Calculated properties

With SevenNet-0 (machine-learned potential), we obtain for gold indium antimonide (Au$_8$In$_2$Sb) [C2/m] a heat of formation of -0.10 eV per atom.
Calculations on calcium tantalum oxide (Ca$_8$Ta$_{16}$O$_{31}$) [Pm] with r²SCAN yield a density of 8.83 g/cm3, a ΔE vs. competing phases of 63 meV atom⁻¹ and an atomisation energy per atom of 7.04 eV per atom.
Calculations on a neutral Br vacancy in Ca2MnBr6 [P-31m] (27-atom cell) with HSE06 yield a calculated largest eigenvalue gap in the neighborhood of the Fermi level of 2.604 eV, a calculated E$_{LUMO}$ − E$_{HOMO}$ of 1.400 eV, a net spin magnetisation per cell of 14 Bohr magnetons and a largest local magnetic moment (spin contribution) of 4.578 Bohr magnetons.
Calculations on C$_{10}$H$_{10}$N$_4$O$_6$Zn [P2$_1$/c] with r2SCAN+rVV10 shifted to the HSE06 gap yield a direct absorption edge (α = 1 μm⁻¹) of 4.16 eV, a calculated absorption onset relative to the band gap of 0.06 eV, a direct absorption edge (α = 10 μm⁻¹) of 5.44 eV, a direct-transition absorption coefficient α(589 nm) of 0.00 per μm and a theoretical maximum power conversion efficiency of a 0.5 μm thick solar cell from direct absorption of 0.0 %.
Calculations on TlAgMnCl4 [P21/m] with r2SCAN+U+rVV10 yield a CBM effective mass of 0.56 m_0.
With r2SCAN+rVV10, we obtain for the Ba-Pd-Au-Bi compound BaPdAuBi$_2$ [P2$_1$/m] a density of 10.40 g/cm3, a ΔE vs. competing phases of 39 meV atom⁻¹, an atomisation energy per atom of 3.72 eV per atom and a N(E$_F$) of 0.41 per eV per atom.
Calculations on V$_3$OF$_7$ [C222$_1$] with r2SCAN+U yield an elastic modulus c$_{11}$ of 237 GPa, an elastic modulus c$_{12}$ of 32.9 GPa, an elastic modulus c$_{13}$ of 43.8 GPa, an elastic modulus c$_{22}$ of 109 GPa, an elastic modulus c$_{23}$ of 80.3 GPa and an elastic modulus c$_{33}$ of 206 GPa.
With PBEsol, we obtain for Cs$_2$TiF$_4$Cl$_2$ [C2/m] (P = 3 GPa) a lowest zone-centre optic mode frequency (negative when imaginary) of 46.84 1/cm.
Calculations on the V-Ru-Pd compound VRu$_2$Pd [P4/mmm] with r²SCAN yield an electric field gradient (EFG) V$_{zz}$ at vanadium nuclei of -0.91 ×10²¹ V/m², a η$_Q$(V) of 0.00, a V quadrupolar coupling constant C$_Q$ (absolute value) of 1.15 MHz, a highest V NQR frequency of 0.246 MHz, an electric field gradient (EFG) V$_{zz}$ at ruthenium nuclei of -1.00 ×10²¹ V/m² and a η$_Q$(Ru) of 0.00.
In the lab, CsGdZnTe3 (Cmcm) shows an optical gap of 2.13 eV (at an unstated temperature, by optical absorption, on a single crystal). With PBE+D3, we obtain for CsGdZnTe3 [Cmcm] a calculated VBM–CBM gap of 0.96 eV.
Calculations on valence-band holes in orthorhombic indium orthovanadate with r2SCAN + SOC yield a maximum S²σ/τ at 300 K of 17 ×10¹⁰ W/(m K² s), a maximum S²σ/τ at 600 K of 38 ×10¹⁰ W/(m K² s) and a maximum S²σ/τ at 900 K of 46 ×10¹⁰ W/(m K² s).
Calculations on Pd15AuSn4 [P4/mmm] with r²SCAN yield a CIELAB lightness of 84, an a* (CIELAB colour) of -2, a CIELAB yellow-blue coordinate b* of 4 and a CIELAB chroma C* of 4.
Calculations on the Ni$_{\mathrm{Mg}}$ defect in MgAl$_2$SiN$_4$ [I$\bar{4}$2m] with r2SCAN with HSE06 band edges yield a trap level E$_t$ − E$_v$ (2+/+) of 0.09 eV, a trap depth E$_c$ − E$_t$ (2+/+) of 4.39 eV, a trap level E$_t$ − E$_v$ (+/0) of 1.54 eV, a trap depth E$_c$ − E$_t$ (+/0) of 2.95 eV, a trap level E$_t$ − E$_v$ (0/-) of 3.60 eV and a trap depth E$_c$ − E$_t$ (0/-) of 0.88 eV.
In experiments on Mn3Sn (P63/mmc), the ordered moment is 2.54 μB (single crystal, for Mn, single-crystal neutron diffraction at 300 K). Calculations on hexagonal Mn$_3$Sn with r²SCAN yield a maximum on-site magnetic moment of 3.90 Bohr magnetons, a magnetization of 0.00 T, a magnitude of the spin polarization at the Fermi level of 0.00 % and a ferromagnetic stabilization energy relative to the lowest competing magnetic order of -37 meV per magnetic atom.
With HSE06, we obtain for Ca$_4$Se$_2$BrCl$_3$ [Cm] a calculated VBM–CBM gap of 4.37 eV.
Calculations on zirconium zinc germanide (ZrZn$_2$Ge$_2$) [Cmcm] with r²SCAN yield a Drude plasma frequency in the a direction of 4.1 eV, a ħω_p,b of 2.8 eV and a plasma energy along the c axis of 4.1 eV.
With r²SCAN, we obtain for the Ti-Nb-Sn compound TiNb$_2$Sn [Ama2] a heat of formation of -0.26 eV per atom.
With r²SCAN, we obtain for the Ni-Zn compound Ni$_2$Zn$_5$ [P4/mbm] an incompressibility of 127 GPa.
Calculations on hafnium nickel phosphide (HfNi$_2$P$_2$) [P$\bar{3}$m1] with WC (remark: doubtful: the average over energy may be far from the value at the Fermi level itself, and can even change the other way) yield a density of electronic states g(E) within roughly 0.2 eV on either side of the Fermi level of 0.731 states/eV per atom.
With PET-OMat-S (machine-learned potential), we obtain for the Sc-Ir-Pt compound Sc$_5$IrPt$_4$ [P4/mmm] (remark: doubtful: the cell is unstable against strain in DFT) an incompressibility of 138 GPa.
With r²SCAN, we obtain for lanthanum palladium fluoride (LaPdF$_7$) [P2$_1$/c] a m$_h$* (8° from a*) of 5.1 m_0, an effective mass of holes in the b direction of 9.0 m_0 and a hole effective mass at 8° from the c axis of 11 m_0.
With r²SCAN, we obtain for NbWPt14 [P4/mmm] a (ρλ)_max (worst transport axis) of 17.9 ×10⁻¹⁶ Ω m².
With r2SCAN+D3(BJ), we obtain for ZrSn$_2$S$_4$Se$_2$ [P3m1] (uniaxial [11$\bar{2}$0] strain of +3%) a lowest zone-centre optic mode frequency (negative when imaginary) of 20.77 1/cm.
With r²SCAN, we obtain for Sr$_2$SiN$_2$ [Cmce] a mean Sr Bader volume of 17.9 Å3, a mean Si Bader volume of 15.8 Å3 and a mean N Bader volume of 19.6 Å3.